Calculated properties

formula & space group & case & method & result & expt. \\
\hline
Sr3V0.25Ti1.75O7 & I4/mmm & random alloy & r2SCAN+U & mean separation between nearest-neighbor vanadium and oxygen atoms 1.93 Å; mean separation between nearest-neighbor titanium and oxygen atoms 1.96 Å & - \\
MnC6O2N6H8 & C2/m & - & r2SCAN+rVV10 & zz component of the Mn electric-field-gradient tensor in its principal axis system 1.32 ×10²¹ V/m²; quadrupole asymmetry parameter for manganese 0.23; magnitude of the Mn quadrupole coupling constant 10.5 MHz; highest nuclear quadrupole resonance frequency of manganese 3.12 MHz; zz component of the O electric-field-gradient tensor in its principal axis system -17.3 ×10²¹ V/m²; quadrupole asymmetry parameter for oxygen 0.79 & - \\
Ag3NbMg2 & P4/mmm & cell parameters taken from Mg2NbPd3 & DFT (PBEsol) & calculated E_gap 0.00 eV & - \\
lead(II) titanate (PbTiO3) & P2_1/m & ε_biax = -3% in the (100) plane & DFT (PBEsol) & frequency of the lowest Γ-point optical mode (negative values denote imaginary frequencies) 48.43 cm⁻¹; average ε∞ 5.699; mean long-wavelength refractive index 2.387 & unstrained PbTiO3 (P4mm): electronic permittivity = 6.25, refractive index = 2.668 (ceramic, at 633 nm, 300 K, ellipsometry) \\
Cu2SrF6 & Fmmm & - & r2SCAN meta-GGA & largest local moment 0.74 μB; saturation magnetization 0.00 T; ferromagnetic stabilization energy relative to the lowest competing magnetic order -75 meV per magnetic atom & - \\
AlInP2 & Aem2 & neutral phosphorus monovacancy (next to 2 Al and 2 In), 32 atoms per supercell, pure elements as reference & DFT (PBEsol) & E_f 3.13 eV & - \\
BaSr2SiO & P4/mmm & - & r2SCAN+rVV10 & magnitude of the O quadrupole coupling constant 1.37 MHz; highest nuclear quadrupole resonance frequency of oxygen 0.410 MHz & - \\
Al3Ru8Ge4Si3 & P4/nmm & - & r2SCAN meta-GGA & E_form -0.57 eV/atom & - \\